{"compound": "CaCo", "space_group": "R-3m", "method": "r²SCAN+rVV10", "ε1 at 633 nm": 0.89, "imaginary dielectric function ε2(633 nm)": 10}
{"compound": "Pnma Ni3B(010) on I4/mmm VNi3(112)", "method": "r²SCAN+rVV10", "ideal work of separation (W_sep) [J m-2]": 5.23, "closest atomic contact across the interface [Å]": 2.36, "contact potential difference V_CPD [eV]": -0.19}
{"compound": "BaMgBiF", "space_group": "P4/nmm", "system": "Bi vacancy", "method": "r²SCAN+rVV10 with HSE06 band edges", "PL band width W(300 K) for hole capture by the 0 state [eV]": 0.28}
{"compound": "Ga2Mg2S4Se", "space_group": "P-3m1", "system": "for T = 600 K", "method": "r²SCAN+rVV10", "κph [W/(m·K)]": 4.3, "isotopically pure lattice thermal conductivity [W/(m·K)]": 4.4, "lattice thermal conductivity at a grain size of 100 nm [W/(m·K)]": 3.3, "phonon thermal diffusivity [mm²/s]": 2.2, "volumetric heat capacity at constant volume [MJ/(m³ K)]": 1.96, "mode-heat-capacity-weighted average anharmonic linewidth as a percentage of frequency": 3.6}
{"compound": "CdGa4P4S", "space_group": "R3m", "system": "missing S atom (VS), in the growth regime where the defect forms most readily", "method": "r²SCAN with HSE06 band edges", "remark": "further charges may be stable", "E_form at the VBM (q = +2) [eV]": 0.51, "E_form at the VBM (q = 0) [eV]": 0.79, "E_form at the VBM (q = -1) [eV]": 2.25, "E_form at the VBM (q = -2) [eV]": 4.16}
{"compound": "NASICON-type BaO24P6Ti4", "method": "DFT (r2SCAN)", "B/G ratio": 1.23, "vl [km/s]": 6.71, "shear-wave speed cs [km/s]": 4.19, "vm [km/s]": 4.61, "characteristic Debye temperature Θ [K]": 581, "theoretical minimum κL [W/(m·K)]": 1.5}
{"compound": "Cs2Rb2HgBi2", "space_group": "R-3m", "method": "PET-OMAD-S (machine-learned potential)", "bulk modulus B0 [GPa]": 9}
{"compound": "1T-TaTe2", "space_group": "P-3m1", "method": "r²SCAN+rVV10", "average volume per atom [Å3/atom]": 27, "observed": "TaTe2 (C2/m): volume 26.32 Å³/atom (diffraction)"}
{"compound": "GaAs (gallium arsenide)", "space_group": "C2/m", "method": "DFT (r2SCAN)", "unit-cell parameter a [Å]": 6.945, "lattice constant b [Å]": 4.009, "unit cell dimension c [Å]": 7.025, "volumetric mass density [g cm⁻³]": 5.202, "mean NN distance [Å]": 2.454, "average bond length from As to its 4 closest atoms [Å]": 2.464, "observed": "GaAs (cubic, F-43m): density 5.31 g/cm³ (298 K)"}
{"compound": "intermetallic Sr3GaSn2", "space_group": "Pnma", "method": "DFT (r2SCAN)", "main component Vzz of the EFG tensor at Ga [×10²¹ V/m²]": 1.27, "electric field gradient asymmetry η at the gallium nucleus": 0.42, "absolute value of the nuclear quadrupole coupling constant of gallium [MHz]": 5.26, "highest-frequency Ga NQR line [MHz]": 2.71}
{"compound": "intermetallic MgCu6Ga6(101)", "space_group": "Immm", "method": "DFT (r2SCAN)", "γ_surf [J m-2]": 1.0}
{"compound": "double perovskite GeLa2MgO6", "system": "missing La atom (VLa), in the growth regime where the defect forms most readily", "method": "r²SCAN with HSE06 band edges", "E_form at the VBM (q = +3) [eV]": 4.22, "E_form at the VBM (q = +1) [eV]": 4.75, "E_form at the VBM (q = 0) [eV]": 5.71, "E_form at the VBM (q = -1) [eV]": 6.89, "E_form at the VBM (q = -2) [eV]": 7.24, "E_form at the VBM (q = -3) [eV]": 8.75}
{"compound": "BaScGe", "space_group": "I4/mmm", "method": "DFT (r2SCAN)", "calculated Eg [eV]": 0.0}
{"compound": "AsK2Te2", "space_group": "Pnma", "method": "r²SCAN+rVV10", "number of electrons in occupied 3p states per K atom": 6.0, "mean energy of the filled potassium 3p states measured from the valence band edge [eV]": -13.98, "number of electrons in occupied 4s states per As atom": 1.8, "mean energy of the filled arsenic 4s states measured from the valence band edge [eV]": -10.75, "number of electrons in occupied 4p states per As atom": 3.2, "mean energy of the filled arsenic 4p states measured from the valence band edge [eV]": -3.44}
{"compound": "amorphous Si90B10 oxynitride with 20% N", "method": "r²SCAN+rVV10", "remark": "a learned potential made the glass", "phonon heat capacity Cv(100 K) in the harmonic approximation [J g⁻¹ K⁻¹]": 0.243, "phonon heat capacity Cv(150 K) in the harmonic approximation [J g⁻¹ K⁻¹]": 0.394, "phonon heat capacity Cv(200 K) in the harmonic approximation [J g⁻¹ K⁻¹]": 0.526, "phonon heat capacity Cv(250 K) in the harmonic approximation [J g⁻¹ K⁻¹]": 0.638, "phonon heat capacity Cv(300 K) in the harmonic approximation [J g⁻¹ K⁻¹]": 0.734, "phonon heat capacity Cv(400 K) in the harmonic approximation [J g⁻¹ K⁻¹]": 0.883}
{"compound": "KCdFeCl5 (potassium cadmium iron chloride)", "space_group": "C2/c", "method": "r²SCAN+U+rVV10", "energy above hull (E_hull) [meV atom⁻¹]": 51, "volumetric mass density [g cm⁻³]": 2.98}